Calculated properties

| formula | space group | case | measured | theory | remark | highest optical phonon frequency at Γ [1/cm] |
|---|---|---|---|---|---|---|
| C10H5FN2 | P-1 | at 1.5 GPa | - | r²SCAN+D3(BJ) | without LO-TO splitting | 3238 |
| In4NPAs2 | P3m1 | +1.5% biaxial strain in the (10-10) plane | - | DFT-PBEsol | without LO-TO splitting | 478 |
| ZrNbSiC | P63mc | - | - | DFT-HSE06 | without LO-TO splitting | 619 |
| Cd2Hg3S3Se2 | Imm2 | +2.4% biaxial strain in the (001) plane | - | DFT-r2SCAN | without LO-TO splitting | 256 |
| Mg2AgGaTe4 | I-42m | - | - | DFT-r2SCAN | without LO-TO splitting | 259 |
| Pb5I2F8 | R3m | - | - | r²SCAN+rVV10 | has imaginary modes; without LO-TO splitting | 387 |
| K2Mn3Te4 | Ibam | - | - | r²SCAN+rVV10 | without LO-TO splitting | 221 |
| BaMg5P4 | P-3m1 | - | - | DFT-r2SCAN | without LO-TO splitting | 358 |
| Pb5Se4Te | P-6m2 | - | - | PET-OMat-S (machine-learned potential) | without LO-TO splitting | 129 |
| Al4P3As | P-4m2 | -1% biaxial strain in the (001) plane | - | MACE-MPA-0 (machine-learned potential) | without LO-TO splitting | 459 |
| LiSrAs | P4/nmm | - | - | DFT-PBEsol | without LO-TO splitting | 392 |
| Nd2Mo2O7 | I4_1/a | - | - | r²SCAN+U | without LO-TO splitting | 699 |
| BaSr2As4 | Fdd2 | - | - | r²SCAN+rVV10 | without LO-TO splitting | 239 |
| Nb3W2V | P4/mmm | - | - | DFT-PBEsol | without LO-TO splitting | 256 |
| Re3Ge | Pm-3n | - | - | MACE-MPA-0 (machine-learned potential) | without LO-TO splitting | 210 |
| ZrTiSi | I4/mmm | -1.2% biaxial strain in the (001) plane | - | PET-OMat-S (machine-learned potential) | without LO-TO splitting | 343 |
| LiSnAs | R-3m | - | - | rev-vdW-DF2 | without LO-TO splitting | 333 |
| La2SiO5 (lanthanum monosilicate) | C2/c | - | - | DFT-r2SCAN | without LO-TO splitting | 959 |
| zincochromite (zinc chromite) | - | - | highest zone-centre phonon = 688 cm⁻¹ (cubic spinel, single crystal, 300 K, Raman scattering) | r²SCAN+U | without LO-TO splitting | 687 |
| TlSe-type InGaTe2 | I4/mcm | -2% biaxial strain in the (110) plane | - | DFT-r2SCAN | without LO-TO splitting | 230 |
| Zr4C2AsSe | P-6m2 | - | - | DFT-PBEsol | without LO-TO splitting | 544 |
| Ag4S3O3 | P1 | -1% biaxial strain in the (100) plane | - | DFT-r2SCAN | without LO-TO splitting | 525 |
| NaAgS | P6_3/mmc | - | - | DFT (LDA) | without LO-TO splitting | 236 |
| Nb2CAs MAX phase | - | - | - | MS2 | without LO-TO splitting | 625 |